Simulation summary

Crystal; Space group; Functional; Mean atomic volume [Å³ per atom]; experiment
TiO; P-6m2; PBEsol; 9.4; TiO (Fm-3m): volume = 9.11 Å³/atom (diffraction)
rock-salt MgSe; Fm-3m; LDA; 20.0; -
orthorhombic CaIn2Te4; Cccm, No. 66; r2SCAN; 34.9; -
alpha-Hg2MoO4; -; r2SCAN+rVV10; 15.9; -
rhombohedral ScAl2GaN4; R-3m, No. 166; PBEsol; 9.3; -
tetragonal BaOs2P2; I4/mmm, No. 139; optB86b-vdW; 19.9; -
hexagonal K3Bi; P63/mmc; r2SCAN+rVV10; 44.1; volume = 45.17 Å³/atom (diffraction)
tetragonal W2B; I4/mcm, No. 140; r2SCAN; 12.3; volume = 12.26 Å³/atom (diffraction)
hcp Ag; P63/mmc; SCC-DFTB (tight binding); 19.3; volume = 17.81 Å³/atom (diffraction)
monoclinic Be2BrF3; C2, No. 5; r2SCAN; 16.0; -
tetragonal Ca2SO; P4/mmm, No. 123; PBE; 19.2; -
NaTlSe2; R-3m; r2SCAN; 25.4; -
diamond cubic Si; Fd-3m, No. 227; r2SCAN; 20.1; volume = 20.02 Å³/atom (300 K, diffraction)
cubic IrAu; Pm-3m, No. 221; BLYP; 17.3; -
orthorhombic Cs2NaFeAs2; Ibam, No. 72; r2SCAN; 30.6; -
cubic ThRu2; Fd-3m, No. 227; PBE; 18.8; volume = 18.67 Å³/atom (diffraction)